DFT results

monoclinic HgMnGa$_4$Se$_8$ in #5 by r2SCAN+rVV10 -> net moment 0.00 μB/atom
Ca6GaAu7 in R3, close pair by DFT-r2SCAN (remark: doubtful: the cells may differ in a second way, such as a distortion that only some of them made, so their differences needn't come from the stated change) -> interaction energy of the pair (negative for attraction) -0.390 eV
Pt3Cu3Zn2 in Pmmm by DFT-r2SCAN -> states at the Fermi level per eV per atom of its element (Pt 5d) 0.25, states at the Fermi level per eV per atom of its element (Cu 3d) 0.090, states at the Fermi level per eV per atom of its element (Zn 3d) 0.011
orthorhombic CdGaON in #29, at 600 kelvin by DFT-r2SCAN -> median free path (heat carriers) 49 nm, median speed (heat carriers) 2.4 km/s, median lifetime (heat carriers) 18 ps
rhombohedral RbErO$_2$ in #166, electron carriers by DFT-HSE06 -> Seebeck coefficient at 300 K (doping 1e+18 per cm³) -524 μV/K, Seebeck coefficient at 300 K (doping 1e+19 per cm³) -328 μV/K, Seebeck coefficient at 300 K (doping 1e+20 per cm³) -146 μV/K, Seebeck coefficient at 300 K (doping 1e+21 per cm³) -42 μV/K
Ba2CeF8 in C2/m by DFT-r2SCAN -> electron mass (along b) 9.9 m_e
monoclinic V$_7$Te$_{12}$ in #12 by r2SCAN+rVV10 -> elastic constant (C44) 17.2 GPa, elastic constant (C55) 14.7 GPa, elastic constant (C66) 30.4 GPa, elastic constant (C15) 1.2 GPa, elastic constant (C25) -0.6 GPa, elastic constant (C35) 0.2 GPa
triclinic Ga$_3$AlO$_6$ in #2, neutral O-site vacancy, 2i site at (0.13, 0.99, 0.25), O-rich conditions by DFT-r2SCAN -> unrelaxed formation energy 5.12 eV, change of net moment 0.0 μB
tetragonal ScIn$_3$ in #139 by DFT-PBEsol -> volume 22.3 Å³/atom; vs experiment: ScIn3 (Pm-3m): volume = 22.18 Å³/atom (diffraction)
tetragonal Zr$_2$As in #139 by DFT-r2SCAN -> colour CIELAB (L*) 78, colour CIELAB (a*) 4, colour CIELAB (b*) 7, colour CIELAB (C*) 8
film of monoclinic In$_2$Ge$_2$O$_7$(010) on orthorhombic SrN$_6$(113) by r2SCAN+rVV10 with HSE06 band edges -> valence offset (film less substrate) -0.66 eV, conduction offset (film less substrate) -1.70 eV
monoclinic barium metatantalate (BaTa$_2$O$_6$) in #12 by DFT-PBEsol -> hole mass (harmonic mean over directions) 1.256 m_e, shear modulus (Hill average) 44.34 GPa, Young's modulus (Hill average) 114.8 GPa, Poisson's ratio (Hill average) 0.294, longitudinal speed of sound in a polycrystal 4.631 km/s
tetragonal ScPd$_{12}$Sn$_3$ in #123 by DFT-r2SCAN -> states at the Fermi level per eV per atom of its element (Sc 3d) 0.14, states at the Fermi level per eV per atom of its element (Pd 4d) 0.14, states at the Fermi level per eV per atom of its element (Sn 5s) 0.017, states at the Fermi level per eV per atom of its element (Sn 5p) 0.12
orthorhombic CBrN in #59 by r2SCAN+D3(BJ) -> calculated smallest direct gap 5.478 eV
orthorhombic CaAg$_4$Zn in #51 by DFT-r2SCAN -> interband ε2 (3 eV) 3.2, interband ε2 (5 eV) 4.4
brookite titania, N-on-O substitution, 8c site (0.18, 0.51, 0.35), most favorable growth conditions for this defect by r2SCAN with HSE06 band edges (remark: further charges may be stable) -> formation energy with Fermi level at valence band top (charge +3) -2.77 eV, formation energy with Fermi level at valence band top (charge +2) -0.89 eV, formation energy with Fermi level at valence band top (charge +1) 0.90 eV, formation energy with Fermi level at valence band top (charge 0) 2.46 eV, formation energy with Fermi level at valence band top (charge -1) 4.07 eV